{"formula": "Y2ScMg6", "sg": "P6/mmm", "xc": "DFT-r2SCAN", "volumetric mass density [g/cm³]": 2.69}
{"formula": "ordered In₀.₈₇₅Ga₀.₁₂₅P", "sg": "F-43m, no. 216", "case": "2p3/2 core orbital of phosphorus", "xc": "DFT-HSE06", "VBM-referenced binding energy (BE) [eV]": 127.77}
{"formula": "Cu₃AsSSe₃", "sg": "Cm, no. 8", "xc": "PET-OMat-S (machine-learned potential)", "Voigt–Reuss–Hill shear modulus [GPa]": 24.24, "modulus of elasticity (Hill average) [GPa]": 64.81, "Hill-averaged Poisson ratio": 0.337, "longitudinal wave velocity of the polycrystalline aggregate [km s⁻¹]": 4.336, "shear sound speed (polycrystalline) [km s⁻¹]": 2.150, "Debye temperature (elastic) [K]": 259.8}
{"formula": "Ni₇Si₃ glass", "xc": "DFT-r2SCAN", "remark": "a learned potential made the glass; this method failed its lab check", "thermal conductivity at 600 K [W/m·K]": 13.1}
{"formula": "LaFBr₂", "sg": "P6₃/mmc, no. 194", "xc": "PET-MAD-S 1.6+D3(BJ) (machine-learned potential)", "minimum optical phonon frequency ω_min at the Γ point (imaginary modes negative) [cm^-1]": 19.32}
{"formula": "PbTiO₃/NaTaₓSb₁₋ₓO₃ (x = 0.5) on NdGaO₃(001)", "xc": "a dielectric-dependent hybrid+SOC", "VBM of PbTiO₃ relative to NaTa₀.₅Sb₀.₅O₃ [eV]": 1.99, "calculated band gap of PbTiO₃ [eV]": 2.31, "calculated band gap of NaTa₀.₅Sb₀.₅O₃ [eV]": 5.50}
{"formula": "CsGdTe2", "sg": "P63/mmc", "xc": "r2SCAN+rVV10", "E_hull [meV/atom]": 0.0, "cohesive energy (E_coh) [eV atom⁻¹]": 4.17, "volumetric mass density [g/cm³]": 5.74, "formation energy E_f calculated with spin–orbit coupling (SOC) [eV atom⁻¹]": -1.642}
{"formula": "rutile GeO₂", "case": "As_Ge–Ga_Ge", "xc": "DFT-r2SCAN", "complex binding energy (As_Ge• + Ga_Ge′ ⇌ (As_Ge-Ga_Ge)×, energy released on pairing) [eV]": 0.48}
{"formula": "CeRu₄Sb₁₂", "sg": "Im-3, no. 204", "xc": "RPBE", "remark": "in its own antiferromagnetic order", "magnetization M [μ_B/atom]": 0.0}
{"formula": "Pt5InSb", "sg": "P4/mmm", "xc": "DFT-r2SCAN", "elastic stiffness C11 [GPa]": 257, "elastic stiffness C12 [GPa]": 156, "elastic stiffness C13 [GPa]": 169, "elastic stiffness C33 [GPa]": 253, "elastic stiffness C44 [GPa]": 74.6, "elastic stiffness C66 [GPa]": 91.0}
{"formula": "kesterite Ag₂ZnSnS₄", "xc": "DFT-r2SCAN", "1D RMS atomic displacement (Sn, 0 K) [pm]": 4.0, "1D RMS atomic displacement (Sn, 300 K) [pm]": 10.6}
{"formula": "Cs2TaCl4F2", "sg": "C2/m", "xc": "r2SCAN+rVV10", "b-axis hole effective mass [m₀]": 35}
{"formula": "Ti₆AlGe₃", "sg": "Cmcm, no. 63", "xc": "DFT-r2SCAN", "zz component of the Al electric-field-gradient tensor in its principal axis system [×10²¹ V/m²]": -1.73, "asymmetry parameter of the electric field gradient at Al": 0.45, "abs(CQ) for Al [MHz]": 6.13, "highest Al NQR frequency [MHz]": 1.77}
{"formula": "FeTiMoO₆", "sg": "P4₂nm, no. 102", "xc": "r2SCAN+U", "shortest Mo–O bond length [Å]": 1.89, "shortest Ti–O bond length [Å]": 1.94, "shortest Fe–O bond length [Å]": 2.07}
{"formula": "VMn₂As", "sg": "Fm-3m, no. 225", "xc": "DFT-r2SCAN", "reflectance at 450 nm [%]": 57, "reflectance at 550 nm [%]": 58, "reflectance at 633 nm [%]": 60, "reflectance at 650 nm [%]": 60}
{"formula": "C₁₉H₁₃BrO", "sg": "P-1, no. 2", "xc": "r2SCAN+rVV10", "volume [Å3/atom]": 10}
{"formula": "bilayer h-BN", "xc": "r2SCAN+rVV10", "remark": "this method failed a lab check: work of separation", "work of separation [J/m^2]": 0.307}
{"formula": "Cd₃Te₂Se", "sg": "Cc, no. 9", "xc": "r2SCAN and r2SCAN+rVV10", "remark": "signs depend on the cell's orientation", "r33 (ionic) [pm/V]": 0.79, "r21 (ionic) [pm/V]": 0.56, "r11 (ionic) [pm/V]": -0.60, "r62 (ionic) [pm/V]": 0.56, "r42 (ionic) [pm/V]": -0.40, "r23 (ionic) [pm/V]": -0.37}
{"formula": "Ag₃Zn₇", "sg": "C2/m, no. 12", "xc": "DFT-r2SCAN", "volume-normalised absorption cross-section of a small spherical particle in water over 400–700 nm [μm²/μm³]": 9.7, "volume-normalised absorption cross-section of a small spherical particle in water over 700–1350 nm [μm²/μm³]": 2.3}
{"formula": "chalcopyrite BeSnAs₂", "xc": "DFT-r2SCAN", "energy separation between the two highest valence bands [eV]": 0.00}
{"formula": "amorphous Si4O5N2", "case": "Bi on Si's site", "xc": "DFT-HSE06", "remark": "this method missed its lab check in oxides; a learned potential made the glass; HSE06 spreads holes too much in silica", "SD of vertical charge transition level from E_VBM across defect sites (q: +1 → 0) [eV]": 1.13, "SD of vertical charge transition level from E_VBM across defect sites (q: 0 → -1) [eV]": 0.69, "SD of vertical charge transition level from E_VBM across defect sites (q: -2 → -1) [eV]": 0.76}
{"formula": "BaCr₄S₇", "sg": "P2₁/c, no. 14", "xc": "DFT-HSE06", "calculated energy gap [eV]": 1.6}
{"formula": "Ba₃Er₂P₄S₁₆", "sg": "Pbcn, no. 60", "xc": "PBE0", "ΔEf [eV atom⁻¹]": -1.3}
{"formula": "wurtz-stannite Ag₂CdSiS₄", "xc": "DSH", "calculated largest eigenvalue gap in the neighborhood of the Fermi level [eV]": 2.694, "calculated energy separation between the highest filled and lowest empty states [eV]": 2.694, "observed": "band gap 2.56 eV (powder, diffuse reflectance)"}
{"formula": "LiTi₂Cl₆", "sg": "C2/m, no. 12", "xc": "r2SCAN+SOC", "spin magnetisation [T]": 0.18}
{"formula": "Ta₂Pd₃", "sg": "I4/mmm, no. 139", "xc": "DFT-r2SCAN", "B0 [GPa]": 206}
{"formula": "Fe₂AsI", "sg": "R3m, no. 160", "xc": "DFT (LDA)", "remark": "doubtful: the run may have ended in a false, metastable or unconverged electronic or spin state", "magnetization M [μ_B/atom]": 1.1}
{"formula": "Li6Ho(BO3)3", "sg": "P21/c", "xc": "DFT-r2SCAN", "volume [Å3/atom]": 10, "observed": "volume 9.96 Å³/atom (diffraction)"}
{"formula": "ordered Mg₀.₅Zn₀.₅Te", "sg": "P-4m2, no. 115", "case": "Li_Mg", "xc": "r2SCAN+rVV10 with HSE06 band edges", "remark": "further charges may be stable", "no. of unpaired e⁻ (charge 0)": 1, "no. of unpaired e⁻ (charge -1)": 0.00}
{"formula": "Ti2Sn", "sg": "P63/mmc", "case": "Sn 3d core level, reference: white tin, in space group 141", "xc": "DFT-r2SCAN", "binding energy with respect to EF [eV]": 484.80, "core-level binding energy shift [eV]": -0.10, "initial-state contribution to the core-level shift [eV]": -0.37, "final-state part of the XPS binding energy shift [eV]": 0.27}
{"formula": "Ti₄CSb₂", "sg": "Pbam, no. 55", "case": "Sb-121 Mossbauer data", "xc": "DFT-r2SCAN", "δ(Sb) relative to InSb [mm/s]": 1.34, "electric quadrupole interaction parameter eQV_zz for antimony [mm/s]": 5.55, "zz component of the Sb electric-field-gradient tensor in its principal axis system [×10²¹ V/m²]": -12.7, "asymmetry parameter of the electric field gradient at Sb": 0.35}
{"formula": "ordered Sr₂Sb₀.₅As₀.₅", "sg": "P4/mmm, no. 123", "xc": "r2SCAN+rVV10", "abs(CQ) for Sb [MHz]": 2.69, "highest Sb NQR frequency [MHz]": 0.808, "zz component of the As electric-field-gradient tensor in its principal axis system [×10²¹ V/m²]": 0.15, "asymmetry parameter of the electric field gradient at As": 0.00, "abs(CQ) for As [MHz]": 1.15, "highest As NQR frequency [MHz]": 0.577}